Calculated properties

Formula; Symmetry; Case; Method; Result; measured
TaW3Ir4Pt4; Amm2; -; DFT (r2SCAN); mean atomic volume 15.1 Å^3/atom; -
CaMn₂P₂; P3̄m1; at 600 K; DFT (r2SCAN); "κL ∥ a (within one 100 nm grain) 3.7 W/mK; grain-interior phonon thermal conductivity parallel to b at 100 nm grain size 3.7 W/mK; lattice thermal conductivity κL of an individual 100 nm crystallite along the c axis 3.0 W/mK"; -
B20 cobalt monogermanide; P2₁3; -0.75% biaxial strain in the (111) plane; DFT (PBEsol); mean atomic volume 11.9 Å^3/atom; -
Rh5Ir6Cu; Immm; -; DFT (r2SCAN); "Re εr at 633 nm wavelength -32; imaginary permittivity ε″ at 633 nm 35"; -
Br₂Hg₂Sn; R3̄m; -; hybrid DFT (HSE06); "calculated min. direct gap 1.36 eV; calculated band gap including spin-orbit coupling 1.30 eV; calculated direct band gap with SOC 1.30 eV"; -
BaNaO₇ScSi₂; P2₁/m; -; hybrid DFT (HSE06); calculated VBM–CBM gap 6.39 eV; -
Al₂Ru; Fm3̄m; on the lattice of PtAl2; DFT (PBEsol); calculated VBM–CBM gap 0.00 eV; unstrained Al2Ru (Fddd): band gap 0.3 eV (polycrystal, 95% dense, Arrhenius fit of resistivity above 500 K)
Sr3Cr2MoO9; P-3m1; -; r2SCAN+U; "B/G 1.56; longitudinal elastic wave velocity (vl) 7.46 km s⁻¹; sound velocity vT (shear mode) 4.39 km s⁻¹; average acoustic velocity 4.86 km s⁻¹; Debye temperature θD 635 K; lower limit of lattice thermal conductivity 1.7 W/mK"; -